compound, symmetry, case, method, remark, result, experiment
monoclinic OsPr₂NaO₆, P2₁/c, -, r2SCAN, -, minimum Os–O interatomic distance 1.96 Å; minimum Na–O interatomic distance 2.26 Å; minimum Pr–O interatomic distance 2.37 Å, -
La4Ir2S, C2/m, -, r2SCAN, -, bare Drude plasma energy 2.04 eV; lowest of the three principal unscreened plasma energies 1.22 eV; lowest plasmon energy ħω_pl 11.58 eV; solar absorptance of an opaque sample 56 %; visible light transmittance of a 10 nm film 49 %; width of the hyperbolic region 0.00 eV, -
monoclinic Pd₂Mg₅Sc₄, P2/m, -, r2SCAN, -, formation energy per atom -0.32 eV atom⁻¹, -
triclinic RbZn₂HP₂O₈, P1̄, missing Rb atom, r2SCAN with HSE06 band edges, further charges may be stable, (0/−) defect level above the top of the valence band 1.63 eV; (0/−) defect level below the bottom of the conduction band 4.33 eV, -
Ca3W2N6, I4/mmm, -3.6% biaxial strain in the (001) plane, MS1, -, "near-Fermi-level density of states (DOS, window half-width ≈ 0.4 eV) 0.092 states/eV per atom", -
L10 IrTa, -, -, r2SCAN, -, average volume per atom 15.8 A^3/atom, IrTa (Pmma): volume 15.47 Å³/atom (diffraction)
tetragonal Bi₂Sc₂K₂Se, I4/mmm, -, r2SCAN+rVV10, -, DOS(E_F) (with SOC) 0.11 per eV per atom, -
monoclinic Pd₄Zr₂HfP₄, Pm, -, r2SCAN, -, minimum Pd–P interatomic distance 2.38 Å; minimum Zr–P interatomic distance 2.58 Å; minimum Hf–P interatomic distance 2.66 Å, -
LaAg4Au, F-43m, -, r2SCAN, -, EFG tensor eigenvalue V_zz for La 0.00 ×10²¹ V/m²; EFG tensor eigenvalue V_zz for Ag -8.62 ×10²¹ V/m²; (V_xx − V_yy)/V_zz at the Ag site 0.00; EFG tensor eigenvalue V_zz for Au 0.00 ×10²¹ V/m², -
amorphous Hf78Y22 oxynitride with 47% N, -, -, r2SCAN+rVV10, a learned potential made the glass, average Z*(Hf) 4.69 e; average Z*(N) -3.24 e; average Z*(O) -2.68 e; average Z*(Y) 3.88 e, -
Na2AcLaSe4, P2/m, on the lattice of Na2AcYSe4, PBEsol, -, frequency of the lowest Γ-point optical mode (negative values denote imaginary frequencies) 45.84 cm⁻¹; average high-frequency dielectric constant 6.068; orientationally averaged refractive index in the long-wavelength limit 2.463, -
tetragonal BiCa₂Sb₂, P4/mbm, -, r2SCAN+rVV10, -, mean Bader charge on calcium atoms 1.40 e; mean Bader charge on bismuth atoms -0.09 e; mean Bader charge on antimony atoms -1.35 e, -
Si/SiGe (Ge content 31.25%) heterojunction on a (001) Si substrate, -, -, HSE06 + SOC, -, CBM of Si₀.₆₈₇₅Ge₀.₃₁₂₅ relative to Si 0.099 eV; VBM of Si relative to Si₀.₆₈₇₅Ge₀.₃₁₂₅ -0.326 eV; calculated E_g(Si) 1.123 eV; calculated E_g(Si₀.₆₈₇₅Ge₀.₃₁₂₅) 0.896 eV, -
C7H12N12O4S, P-1, -, r2SCAN+rVV10, -, m*_DOS (electrons) 7.0 m₀; effective conduction band density of states (300 K) 4.6e+20 cm⁻³; energy of the next conduction band above the lowest one 0.11 eV; hole effective mass 10 m₀; effective hole mass for density of states calculations 7.0 m₀; N_v at 300 K 4.6e+20 cm⁻³, -
LiMgH3, R3c, -, WC, -, calculated bandgap energy 3.87 eV, -
tetragonal SZO, P4/mbm, -, r2SCAN, -, averaged LO-phonon energy E_LO 62 meV, -
rhombohedral Sc₂SiTe, R3̄m, -, r2SCAN, -, average volume per atom 23.2 A^3/atom, -
triclinic aluminium vanadate, P1̄, "(001) surface, terminated by 3 O over Al", r2SCAN, -, filled surface-state position with respect to the VB maximum 0.13 eV; direction-averaged surface stress (tensile positive) -1.1 N/m, -
rhombohedral TiScCN, R3m, -, r2SCAN, -, formation energy per atom -1.44 eV atom⁻¹, -
orthorhombic WCrYO₆, Pna2₁, at 300 K, r2SCAN+U, -, κ_L along a 7.1 W m⁻¹ K⁻¹; b-direction phonon thermal conductivity k_ph 8.3 W m⁻¹ K⁻¹; c-axis lattice thermal conductivity 9.6 W m⁻¹ K⁻¹, -
trigonal BiPb₈Pd₉CoZr₉, P31m, (101̄0) surface, r2SCAN, -, work function 4.22 eV, -
tetragonal ScSrSb, P4/nmm, -, r2SCAN, -, formation energy per atom -0.93 eV atom⁻¹, -
monoclinic MoZnCa₂O₆, P2₁/c, at 300 K, r2SCAN, -, κ_L along a 3.2 W m⁻¹ K⁻¹; b-direction phonon thermal conductivity k_ph 3.0 W m⁻¹ K⁻¹; c-axis lattice thermal conductivity 3.5 W m⁻¹ K⁻¹, -
stannite HgCu₂GeTe₄, -, -, r2SCAN+rVV10, -, EFG tensor eigenvalue V_zz for Cu -0.68 ×10²¹ V/m²; (V_xx − V_yy)/V_zz at the Cu site 0.00; magnitude of the Cu quadrupole coupling constant 3.60 MHz; highest NQR transition frequency for Cu 1.80 MHz; (V_xx − V_yy)/V_zz at the Ge site 0.00, -
rhombohedral Tl₂Ni₃S₂, R3̄m, -, r2SCAN, -, bulk resistivity times mean free path along the axis where the product is largest 30.4 ×10⁻¹⁶ Ω m²; charge-current spin polarization P_j 13 %, -
hexagonal HoSrSi₄N₇, P6₃mc, -, r2SCAN, -, formation energy per atom -1.49 eV atom⁻¹, -
"Al-O-N glass (42.9 at.% O and 14.3 at.% N, balance Al)", -, F-on-N substitution, HSE06, this method missed its lab check in oxides; a learned potential made the glass; only 3 of 6 sites gave a value, "standard deviation over sites of the vertical charge transition level above the VBM, charge 0 to +1 0.73 eV", -
face-centered cubic Ag(110)/monoclinic YNbO₄(010) stack, -, -, r2SCAN+rVV10 with HSE06 band edges, this method failed a lab check: a barrier's change between two metals on one substrate, electron Schottky barrier 0.644 eV; hole Schottky barrier 4.54 eV, -
Mn3B7O13Br, F-43c, spins parallel, PBEsol+U, -, largest local spin magnetic moment μ_spin 4.164 μB, -
AgH2Cl4, P-1, -, HSE06, -, largest absolute integrated magnetization in any Ag atomic sphere 0.42 μB; largest absolute integrated magnetization in any Cl atomic sphere 0.24 μB, -
monoclinic SnFr₂S₄, C2/m, -, r2SCAN+rVV10, -, EFG tensor eigenvalue V_zz for Sn -17.2 ×10²¹ V/m²; (V_xx − V_yy)/V_zz at the Sn site 0.34, -
amorphous 90.7SiO2·9.3La2O3, -, -, r2SCAN+rVV10, a learned potential made the glass, harmonic heat capacity at 500 K 0.749 kJ/(kg K); harmonic heat capacity at 600 K 0.794 kJ/(kg K), -